Formula	Space group	System	measured	Theory	Remark	Result
YRhGe	Pnma	-	-	r2SCAN	-	yttrium 4d density of states at the Fermi energy per eV per yttrium atom 0.42; rhodium 4d density of states at the Fermi energy per eV per rhodium atom 0.38; germanium 4s density of states at the Fermi energy per eV per germanium atom 0.024; germanium 4p density of states at the Fermi energy per eV per germanium atom 0.30
AgGaS2	R-3m	strained +1.5% in shear between [11-20] and [1-100]	-	HISS	doubtful	mh* (harmonic average over directions) 0.545 m_0
KTaO3	R-3	-	-	WC	doubtful: it includes the strain energy of another functional's geometry	structural energy difference relative to the Pm-3m form 44.50 meV atom⁻¹
Ti3TeO8	P1	electron transport	-	HSE06+SOC	-	Seebeck coefficient α for a doping density of 1e+18/cm³ at 300 K -723 uV/K; Seebeck coefficient α for a doping density of 1e+19/cm³ at 300 K -525 uV/K; Seebeck coefficient α for a doping density of 1e+20/cm³ at 300 K -328 uV/K; Seebeck coefficient α for a doping density of 1e+21/cm³ at 300 K -139 uV/K
MnP4	Cc	-	-	r2SCAN	signs depend on the cell's orientation	ionic part of the EO coefficient r33 -0.27 pm/V; ionic part of the EO coefficient r31 -0.10 pm/V; ionic part of the EO coefficient r53 -0.07 pm/V; ionic part of the EO coefficient r11 -0.10 pm/V; ionic part of the EO coefficient r23 -0.18 pm/V; ionic part of the EO coefficient r42 -0.12 pm/V
HgCdTe2	Pmn21	missing Hg atom	-	r²SCAN+rVV10 with HSE06 band edges	-	transition level ε(0/2-) measured from the VBM 0.26 eV; transition level ε(0/2-) measured down from the CBM 0.46 eV
MnZn2CoSe4	P-42m	under uniaxial strain of +1.5% in the [001] direction, other dimensions fixed	-	HSE06	-	total magnetic moment per atom 1.00 μB per atom
HfRh3B	Pm-3m	-	-	r2SCAN	metallic, and in good metals electrons carry most of the heat	ratio of bulk modulus to shear modulus 2.19; longitudinal sound velocity 5.70 km s⁻¹; sound velocity vT (shear mode) 3.04 km s⁻¹; mean sound velocity vm 3.40 km s⁻¹; Debye temperature 422 K; minimum lattice thermal conductivity 1.1 W/(m K)
MgNi4O8	R-3m	Se incorporated on the O sublattice (3-fold site), 1 out of 16	-	optPBE-vdW	not the ground state; doubtful: it includes the strain energy of another functional's geometry	substitution energy 1.44 eV
Mn3NiSi	P213	-	-	r2SCAN	-	G-modulus 78 GPa; E 193 GPa
CrPt5	P4/mmm	-	-	PBEsol	-	total magnetic moment per atom 0.08 μB per atom
TiCo2Pt	P4/mmm	-	-	PBEsol+SOC	-	total magnetic moment per atom 0.35 μB per atom
β-Si3N4	-	complex of P incorporated on the Si sublattice and a Si-on-N antisite defect	-	PBE0	P_Si–Si_N(0) can rearrange into a lower defect; P_Si–Si_N can rearrange into a lower defect	E_bind (energy cost of separating the pair) for (P_Si-Si_N)^× from P_Si^• + Si_N′ 2.83 eV
AlTiTaO6	P-31c	-	-	r2SCAN	-	cohesive energy with SOC 6.84 eV/atom
CaN	C2/m	-	-	r²SCAN and HSE06	-	low-frequency dielectric constant 12.5
In2Ga2BSb5	R3m	-	-	TM	-	calculated bandgap energy 0.00 eV
HfRuIr2Ga2	P-3m1	-	-	r²SCAN+rVV10	-	bulk modulus 241 GPa
LiCuIn2Se4	I-4	-	LiCuIn2Se4 (alloy, I-42d): band gap = 1.5 eV	HSE06	-	calculated lowest direct bandgap 1.53 eV; bandgap calculated with spin–orbit coupling (SOC) 1.44 eV
Bi2Mo3O12	P21/c	Mo interstitial	-	r²SCAN with HSE06 band edges	further charges may be stable	transition level ε(2+/1+) measured from the VBM 2.97 eV; transition level ε(2+/1+) measured down from the CBM 0.71 eV; transition level ε(1+/0) measured from the VBM 3.31 eV; donor ionization energy (1+/0) 0.37 eV
KBi3O4Cl2	Cmcm	-	-	r2SCAN	-	V/N 19.7 A^3/atom
MgHfRh2	Fm-3m	-	-	r2SCAN	-	hafnium 5d density of states at the Fermi energy per eV per hafnium atom 0.33; rhodium 4d density of states at the Fermi energy per eV per rhodium atom 0.13
RbK3SeSO6	P3m1	-	-	r2SCAN	doubtful	mh* (harmonic average over directions) 6.719 m_0
Nb4B2SnTe	P-6m2	uniaxial strain ε = +1.2% along [11-20]	-	r2SCAN	-	DOS near EF (about ±0.2 eV) 0.377 states/eV per atom; strain energy per atom 1.344 meV atom⁻¹; σ (uniaxial, tension positive) 2.167 GPa
CaAg5F8	I-4	-	-	r2SCAN	-	average partial charge on silver by Bader partitioning 0.86 e; average partial charge on calcium by Bader partitioning 1.68 e; average partial charge on fluorine by Bader partitioning -0.74 e